Computed values

NiAlP (space group F-43m) by PBEsol+DMFT -> electronic specific heat coefficient C$_{el}$/T 1.314 mJ/(mol K²)
Ag2Zn2Ga (space group P4/mbm) by r²SCAN -> energy above the convex hull 119 meV/atom, energy of cohesion 2.23 eV per atom, density of states at the Fermi level 0.25 per eV per atom, bare Sommerfeld coefficient 2.90 mJ/(mol K²), density 8.11 g/cm³
titanium nickel tin antimonide Ti$_{2}$Ni$_{2}$SnSb (space group I$\bar{4}$2d, tetragonal) by r²SCAN -> energy above the convex hull 10 meV/atom, energy of cohesion 4.66 eV per atom, density of states at the Fermi level 0.59 per eV per atom, bare Sommerfeld coefficient 8.28 mJ/(mol K²), density 7.32 g/cm³, E$_{form}$ (SOC) -0.583 eV per atom
double perovskite MoMnBa$_{2}$O$_{6}$ by harmonic phonons (r²SCAN+U, with PBEsol+U's Born charges) -> first phononic bandgap edge ratio f$_{upper}$/f$_{lower}$ from r2SCAN+U (1 when there is no gap) 1.18, r2SCAN+U ZPE 53.8 meV/atom, lattice vibrational entropy at 298 K from r²SCAN+U harmonic phonons 248 J/(mol K), r2SCAN+U harmonic constant-volume heat capacity at 298 K 206 J/(mol K), octahedral rotation mode frequency from r2SCAN+U (negative values denote imaginary modes) 89 cm⁻¹
magnesium manganese silicide MgMnSi (space group P4/nmm, tetragonal) by r²SCAN -> energy above the convex hull 33 meV/atom, energy of cohesion 3.45 eV per atom, density of states at the Fermi level 0.39 per eV per atom, bare Sommerfeld coefficient 2.76 mJ/(mol K²), density 3.56 g/cm³
monoclinic indium monoselenide (InSe) (space group C2/m, monoclinic) by r²SCAN+rVV10 -> vibrational entropy S$_{vib}$ at T = 50 K 14.4 J/(mol K), vibrational entropy S$_{vib}$ at T = 100 K 35.0 J/(mol K), vibrational entropy S$_{vib}$ at T = 200 K 64.2 J/(mol K), vibrational entropy S$_{vib}$ at T = 298 K 83.0 J/(mol K), vibrational entropy S$_{vib}$ at T = 600 K 117.2 J/(mol K), vibrational entropy S$_{vib}$ at T = 1000 K 142.6 J/(mol K) [experimental value: InSe (R3m): standard entropy = 82.2 J/(mol K) (298.15 K, adiabatic calorimetry)]
vanadium chromium boride VCr$_{2}$B$_{6}$ (space group P6/mmm, hexagonal) by r²SCAN -> energy above the convex hull 0.0 meV/atom, energy of cohesion 5.91 eV per atom, density of states at the Fermi level 0.27 per eV per atom, bare Sommerfeld coefficient 5.76 mJ/(mol K²), density 5.20 g/cm³
samarium palladium antimonide SmPdSb (space group P6$_{3}$/mmc, hexagonal) by r²SCAN (remark: 4f levels left out) -> energy above the convex hull 73 meV/atom, density of states at the Fermi level 0.31 per eV per atom, bare Sommerfeld coefficient 2.22 mJ/(mol K²), density 8.84 g/cm³, E$_{form}$ (SOC) -1.173 eV per atom
HfZr2Ni3PdAs4 (space group Pm) by r²SCAN -> energy above the convex hull 38 meV/atom, energy of cohesion 5.14 eV per atom, density of states at the Fermi level 0.15 per eV per atom, bare Sommerfeld coefficient 3.8 mJ/(mol K²), density 8.63 g/cm³, E$_{form}$ (SOC) -0.844 eV per atom
Sc-Ru-Ir compound Sc$_{2}$RuIr (space group P4/mmm, tetragonal) by PET-OMAD-S (machine-learned potential) -> isotropically averaged linear thermal expansion coefficient (TEC) at 300 K 9.032 ppm/K, Grüneisen constant γ at 300 K 1.724, heat capacity C$_{p}$ at 300 K 94.16 J/(mol K), entropy at 298.15 K 122.96 J/(mol K)
Pt-Co-Ni compound Pt$_{4}$CoNi (space group P4/nmm, tetragonal), [110]–[001] shear strain: +3% by PBEsol+DMFT -> electronic specific heat coefficient C$_{el}$/T 69.78 mJ/(mol K²)
WPd2Ag (space group P4/mmm) by PBEsol+DMFT -> electronic specific heat coefficient C$_{el}$/T 5.156 mJ/(mol K²)